ZnCa2AsP [Cmc2_1] by DFT-r2SCAN → high-frequency dielectric constant ε∞ 8.79, lattice contribution to the permittivity ε_latt 7.29, refractive index n 2.97, birefringence 0.042, normal-incidence reflectivity from ε∞ 0.246, electronic polarisability 19.7 Å³ per formula unit
ordered Ba0.5Sr0.5InCl3 [R3] by r2SCAN+rVV10 → hull distance 102 meV per atom, E_coh 3.83 eV atom⁻¹, calculated density 3.57 g/cm3
Mg3AsN [R-3c] by DFT-r2SCAN → closest Mg–N contact distance 2.11 angstrom, closest Mg–As contact distance 2.82 angstrom
Cu3NbSe3S [R3m], holes by HSE06 + spin-orbit coupling → 600 K Seebeck coefficient when doped to 1e+18 carriers per cubic centimeter 609 uV/K, 600 K Seebeck coefficient when doped to 1e+19 carriers per cubic centimeter 414 uV/K, 600 K Seebeck coefficient when doped to 1e+20 carriers per cubic centimeter 242 uV/K, 600 K Seebeck coefficient when doped to 1e+21 carriers per cubic centimeter 111 uV/K
BaLi2AsH [Cmcm] by r2SCAN shifted to the HSE06 gap → calculated E_onset − Eg 0.37 eV, threshold energy for direct absorption of 10 per micrometer 2.64 eV, optical absorption coefficient for vertical transitions at a wavelength of 589 nm 1.0 per μm, η_max of an ideal 0.5 μm thick solar cell (direct transitions only) 18.1 %
Cs2PuF6 [P-3m1] by DFT-r2SCAN → size of the spin moment per plutonium atom with spin-orbit interaction included 3.34 μ_B, net spin moment with SOC 3.83 μB per formula unit
Pnma Ni2Si(001)/Fm-3m TiN(100), coincidence cell 2 by r2SCAN+rVV10 → work of interfacial separation 2.30 J m⁻², closest atomic contact across the interface 1.87 angstrom, work function of Ni2Si minus that of TiN 1.85 eV
AlSbO4 [I-4] by WC → calculated direct gap Eg,dir 3.486 eV
GaIrFe2 [F-43m] by DFT-r2SCAN → modulus of rigidity 49 GPa
Ti3Zr4 [P6_3/m] by DFT-r2SCAN → reflectivity at 450 nm 59 %, reflectivity at 550 nm 61 %, reflectivity at 633 nm 60 %, reflectivity at 650 nm 60 %
WZrGe2 [P-6m2] by DFT-PBEsol → bulk resistivity × MFP, basal plane 10.85 10⁻¹⁶ Ω m², c-axis resistivity scaling figure of merit (ρ0λ) 30.63 10⁻¹⁶ Ω m², Poisson's ratio (Voigt–Reuss–Hill average) 0.293, longitudinal acoustic velocity (polycrystalline average) 5.029 km s⁻¹, shear sound speed (polycrystalline) 2.721 km s⁻¹, elastic-constant Debye temperature TD 351.4 K
Ni3Hf2Si4 [Cmce] by DFT-r2SCAN → 11 component of the elastic stiffness tensor in Voigt notation 310 GPa, 12 component of the elastic stiffness tensor in Voigt notation 112 GPa, 13 component of the elastic stiffness tensor in Voigt notation 126 GPa, 22 component of the elastic stiffness tensor in Voigt notation 354 GPa, 23 component of the elastic stiffness tensor in Voigt notation 117 GPa, 33 component of the elastic stiffness tensor in Voigt notation 361 GPa
SrIr4B4 [P42/n] by DFT-r2SCAN → density of states at the Fermi level with spin-orbit coupling 0.49 per eV per atom
CsPbBiCl6 [P312] by r2SCAN+rVV10 shifted to the HSE06 gap → threshold energy for direct absorption of 1 per micrometer 4.73 eV, calculated E_onset − Eg 0.27 eV, threshold energy for direct absorption of 10 per micrometer 4.95 eV, optical absorption coefficient for vertical transitions at a wavelength of 589 nm 0.00 per μm, η_max of an ideal 0.5 μm thick solar cell (direct transitions only) 0.0 %
Lu2Si2O7 [P2_1/c], at T = 600 K by DFT-r2SCAN → median phonon mean free path for heat conduction 27 nm, median group velocity vg of the heat carriers 2.9 km s⁻¹, median relaxation time τ of the heat carriers 8.5 ps
Rh3Cu3S8 [R-3m] by DFT-r2SCAN → Cu 3d projected DOS at the Fermi level (states/eV per Cu atom) 0.71, Rh 4d projected DOS at the Fermi level (states/eV per Rh atom) 0.82, S 3p projected DOS at the Fermi level (states/eV per S atom) 0.91
CoI2O6 [P2_1], at T = 300 K by DFT-r2SCAN → lattice heat conductivity 2.2 W m-1 K-1, isotopically pure κph 2.2 W m-1 K-1, κ_lat (grain size 100 nm) 1.7 W m-1 K-1, lattice thermal diffusivity αL 0.98 mm²/s, volumetric heat capacity at constant volume 2.21 MJ/(m³ K), heat-capacity-weighted mean anharmonic linewidth relative to frequency (%) 2.7
MoTe (11-20) [P6_3/m] by DFT (LDA) → γ_surf 0.05 J m⁻²
OsY2Ba3O9 [P-3m1], Os-189 Mossbauer data by DFT-r2SCAN → osmium isomer shift δIS (rel. to Ir-189 source) -1.01 mm/s
RuIrSn6 [I4122] by DFT-r2SCAN → magnetic moment 0.00 Bohr magnetons per atom
Nb5Ba5O14 [P2/m] by DFT-r2SCAN → magnetic polarization J 0.013 T, spin polarization P at the Fermi energy 2 %
Ni3TeO6 [P2_1/c] by DFT-HSE06 → calculated minimum direct energy gap 3.48 eV, calculated band-gap energy (incl. SOC) 3.48 eV [experiment: Ni3TeO6 (R3): band gap = 2.6 eV (single crystal, optical transmittance), optical gap = 2.6 eV (roughly, the onset of strong interband transitions, at 4.2 and 300 K, from optical transmittance, on a single crystal)]
wadeite-type TiK2Si3O9 by DFT-r2SCAN → CBM effective mass 5.50 m₀
BaCo4N2 [P1] by DFT-r2SCAN → calculated density 6.58 g/cm3, formation energy with respect to competing phases 172 meV per atom, E_coh 4.48 eV atom⁻¹, D(EF) 0.56 per eV per atom